compound, symmetry, method, result, experimental value
cubic NdB6, Pm-3m, r2SCAN+rVV10, isotropic shear modulus 120 GPa; isotropic Young's modulus 296 GPa; isotropic Poisson's ratio 0.232; elastic constant C11 490 GPa; elastic constant C12 30.4 GPa; elastic constant C13 30.4 GPa, "C11 469 GPa (single crystal, 200 K, ultrasonic), C12 73 GPa (single crystal, 200 K, ultrasonic)"
YAlO3, Pnma, DFT-PBEsol, isotropic shear modulus 118 GPa; isotropic Young's modulus 297 GPa; isotropic Poisson's ratio 0.256; elastic constant C11 307 GPa; elastic constant C12 134 GPa; elastic constant C13 132 GPa, -
B2 TlBr, -, vdW-DF3-opt2, isotropic shear modulus 11.2 GPa; isotropic Young's modulus 29.4 GPa; isotropic Poisson's ratio 0.310; elastic constant C11 42.6 GPa; elastic constant C12 17.3 GPa; elastic constant C13 17.3 GPa, "shear modulus 8.96 GPa (CsCl type, single crystal, 298 K, Hill average of single-crystal constants, ultrasonic pulse), Young's modulus 23 GPa, Poisson's ratio 0.33, C11 37.8 GPa (cubic, single crystal, 293 K), C12 15 GPa (CsCl type)"
cubic YB6, Pm-3m, optB86b-vdW, isotropic shear modulus 75.7 GPa; isotropic Young's modulus 198 GPa; isotropic Poisson's ratio 0.306; elastic constant C11 455 GPa, Young's modulus 383 GPa
C15 Fe2Zr, Fd-3m, HSEsol, isotropic shear modulus 77.2 GPa; isotropic Young's modulus 194 GPa; isotropic Poisson's ratio 0.257; elastic constant C11 235 GPa; elastic constant C12 82.6 GPa; elastic constant C13 82.6 GPa, "shear modulus 75.6 GPa (C15 Laves, polycrystal, corrected for porosity, ultrasonic pulse-echo), Young's modulus 186 GPa (polycrystal, sound velocities), Poisson's ratio 0.26 (polycrystal, derived from the sound-velocity E and G of Okada et al.)"
L12 Rh3Nb, -, optB86b-vdW, isotropic shear modulus 156 GPa; isotropic Young's modulus 393 GPa; isotropic Poisson's ratio 0.256; elastic constant C11 424 GPa; elastic constant C12 191 GPa; elastic constant C13 191 GPa, -
MAX-phase GaTi2N, -, revPBE, isotropic shear modulus 106 GPa; isotropic Young's modulus 258 GPa; isotropic Poisson's ratio 0.215; elastic constant C11 288 GPa; elastic constant C12 72.4 GPa; elastic constant C13 91.9 GPa, -
KTaO3, Pm-3m, r2SCAN0, isotropic shear modulus 145 GPa; isotropic Young's modulus 358 GPa; isotropic Poisson's ratio 0.235; elastic constant C11 496 GPa; elastic constant C12 90.3 GPa; elastic constant C13 90.3 GPa, "shear modulus 124 GPa, Young's modulus 316 GPa, Poisson's ratio 0.27, C11 434.4 GPa (cubic perovskite, single crystal, Brillouin scattering), C12 102.7 GPa (cubic perovskite, single crystal, Brillouin scattering)"